compound; space group; functional; remark; result; observed
amorphous Si78La16B6 oxynitride with 44% N; -; r2SCAN+rVV10; a learned potential made the glass; "speed of sound (longitudinal) 6.52 km s⁻¹; shear-wave velocity V_S 3.70 km s⁻¹"; -
zinc-blende ZnS; F-43m; rVV10; -; "longitudinal sound speed c_l 5.33 km s⁻¹; shear sound velocity 2.84 km s⁻¹; Debye temperature θ_D 342 K"; longitudinal speed of sound 5.51 km/s (β), transverse speed of sound 2.56 km/s (sphalerite), Debye temperature 339 K (calorimetric, low-temperature heat capacity)